DFT results

Compound & Space group & System & Method & Remark & Result & measured \\
\hline
hexagonal Cd(10-11) on an orthorhombic MgTi$_{2}$O$_{5}$(001) substrate & - & - & r2SCAN+rVV10 & - & shortest distance across 2.36 Å; interface dipole 1.50 eV & - \\
W$_{2}$BaTeO$_{9}$ & P2$_{1}$ & Te$_{\mathrm{W}}$, site at 0.28 0.52 0.26, multiplicity 2, Wyckoff letter a & hybrid DFT (HSE06) & - & transition level above valence band (+2/0) 0.97 eV; transition level below conduction band (+2/0) 3.64 eV; transition level above valence band (0/-2) 3.16 eV; transition level below conduction band (0/-2) 1.45 eV & - \\
PtNa$_{2}$O$_{3}$ & Fddd & - & DFT (r2SCAN) & - & energy above hull 0.0 meV/atom; cohesive energy 4.06 eV/atom; density 7.20 g/cm³; formation energy with spin-orbit coupling -1.351 eV/atom & - \\
CaSc2Zn9 & R-3m & - & DFT (r2SCAN) & metallic, and in good metals electrons carry most of the heat & bulk over shear modulus 1.59; longitudinal sound speed 5.05 km/s; transverse sound speed 2.95 km/s; mean sound speed 3.27 km/s; Debye temperature 381 K; minimum lattice thermal conductivity 0.93 W/(m K) & - \\
copper indium sulfide & Pna2$_{1}$ & (100) surface, outermost layer CuInS, subsurface S & DFT (r2SCAN) & - & filled surface states above valence top 0.14 eV; tensile surface stress averaged over directions -0.1 N/m & - \\
TiCr$_{2}$ZnO$_{6}$ & R3 & - & r2SCAN + spin-orbit coupling & - & spin magnetisation 0.70 T & - \\
γ-cesium lead iodide & Pnma & - & BEEF-vdW & - & volume 51.7 Å³ per atom & volume = 44.39 Å³/atom (293 K, diffraction) \\
full-Heusler MnFe$_{2}$Si & - & - & DFT-PBEsol & - & spin moment of Fe 0.52 μB & - \\
YIrP2 & I-4m2 & - & hybrid DFT (HSE06) & - & lowest optical phonon at the zone centre (negative if imaginary) 130.3 cm⁻¹ & - \\
alpha-tungsten monoboride & - & (112) surface & DFT-PBEsol & - & work function 4.89 eV & - \\
ThRbSe$_{2}$F & P2$_{1}$/m & - & r2SCAN + spin-orbit coupling & - & valence spin splitting 0.00 meV; valence spin splitting coefficient α 0.00 eV Å; conduction spin splitting 0.00 meV; conduction spin splitting coefficient α 0.00 eV Å & - \\
IrCuCaO$_{5}$ & P-1 & - & r2SCAN+U & - & nearest neighbours (Ir–O) 1.85 Å; nearest neighbours (Cu–O) 1.86 Å; nearest neighbours (Ca–O) 2.29 Å & - \\